B1 NaBr was studied in PBEsol+D3, where its electron band mass equals 0.30 m0.
Within PBEsol, CaCo₂O₄ in P2₁/m, #11 is found to have a heat of formation of -1.7 eV atom⁻¹.
A sheet of Ga3P3H2 in R3m (2 layers) was studied in PBE+D3(BJ), where its cleavage energy equals 0.4 J/m².
zincblende GaAs in F4̄3m, #216 (at 3 gigapascals) was studied in GFN1-xTB (tight binding), where its average volume per atom equals 23 Å3/atom. In the lab, GaAs (F-43m) at ambient pressure shows a volume of 22.59 Å³/atom (diffraction).